DFT results

According to DFT-PBEsol, tetragonal Mo₅NiGe₂ in I4/mcm (compare: mixture) has a V0 (PBEsol) of 14.30 Å3/atom and a formation energy calculated with the PBEsol functional of -0.144 eV/atom.
At the DFT-PBEsol level, orthorhombic CaF₂ in Pnma (compare: structure) shows a V0 (PBEsol) of 12.19 Å3/atom and a formation energy calculated with the PBEsol functional of -3.912 eV/atom. When CaF2 (Fm-3m) is measured, the volume is 13.59 Å³/atom (diffraction). When CaF2 (fluorite, Fm-3m) is measured, the formation enthalpy is -1219.6 kJ/mol (298.15 K).
At the DFT-PBEsol level, orthorhombic NdSmO₃ in Cmc2₁ (compare: mixture) (remark: 4f levels left out) shows a V0 (PBEsol) of 15.14 Å3/atom and a formation energy calculated with the PBEsol functional of -3.399 eV/atom.
According to DFT-PBEsol, tetragonal YNi₂Ge₂ in I4/mmm (compare: unasked) has a V0 (PBEsol) of 15.62 Å3/atom and a formation energy calculated with the PBEsol functional of -0.759 eV/atom.
At the DFT-PBEsol level, trirutile MgTa₂O₆ (compare: structure) shows a V0 (PBEsol) of 11.39 Å3/atom and a formation energy calculated with the PBEsol functional of -2.924 eV/atom. In the lab, it shows a volume of 11.38 Å³/atom (diffraction).
At the DFT-PBEsol level, tetragonal La₂O₂I in P4/nmm (compare: mixture) shows a V0 (PBEsol) of 25.89 Å3/atom and a formation energy calculated with the PBEsol functional of -2.834 eV/atom.
According to DFT-PBEsol, tetragonal SrTa₂O₆ in P4/mmm (compare: structure) has a V0 (PBEsol) of 13.63 Å3/atom and a formation energy calculated with the PBEsol functional of -3.070 eV/atom. In the lab, SrTa2O6 (Pnma) shows a volume of 13.12 Å³/atom (diffraction).